Calculated properties

Cu2ZnI4 (I-42m) was studied in DFT-HSE06, where its calculated VBM–CBM gap equals 3.07 eV. When Cu2ZnI4 (I-42m) is measured, the band gap is 3.1 eV (film, optical absorption).
Y2PdTe3 (Pnma) was studied in DFT-HSE06, where its calculated VBM–CBM gap equals 0.64 eV.
Within r²SCAN+SOC, TaMo5Rh2 (P-4m2) (in the TaV5Rh2 lattice) is found to have a calculated VBM–CBM gap of 0.00 eV.
Within WC, BaMgIn3 (I4mm) is found to have a calculated VBM–CBM gap of 0.00 eV.
Within DFT-r2SCAN, Cs2ZnGeSe4 (C2) is found to have a calculated VBM–CBM gap of 2.52 eV.
Within DFT-HSE06, Ca2TiSnSi2O10 (P-1) is found to have a calculated VBM–CBM gap of 5.05 eV.
Within DFT-HSE06, TiC2N6H12F6 (C2/m) is found to have a calculated VBM–CBM gap of 4.39 eV.
Within HSEsol, Zr2Ni12Si7 (P-3) ((11-20) biaxial strain, ε = -1.2%) is found to have a calculated VBM–CBM gap of 0.00 eV.
Within r²SCAN-L, Ti4IrAg (P4/mmm) is found to have a calculated VBM–CBM gap of 0.00 eV.
Within DFT-HSE06, RbIrF6 (rubidium hexafluoroiridate(V)) (P-1) is found to have a calculated VBM–CBM gap of 1.98 eV.
Within DFT-HSE06, Ra2GeO4 (I4/mmm) is found to have a calculated VBM–CBM gap of 3.77 eV.
Within PBE0, CsBaCO3F (P-6m2) is found to have a calculated VBM–CBM gap of 6.66 eV.
Within r²SCAN+rVV10, In2Sn3Cl8 (C2/m) is found to have a calculated VBM–CBM gap of 2.31 eV.
Within DFT-HSE06, Fr2NiH4 (I4/mmm) (under 3 GPa pressure) is found to have a calculated VBM–CBM gap of 2.58 eV.
Within QSGW, Bi3O4Cl (C2/c) (r²SCAN-relaxed geometry) is found to have a calculated VBM–CBM gap of 5.03 eV. In experiments on Bi3O4Cl (C2/c), the band gap is 3.16 eV (powder, optical absorption edge).
AlRhIrO6 (P-31c) was studied in DFT-r2SCAN, where its calculated VBM–CBM gap equals 0.00 eV.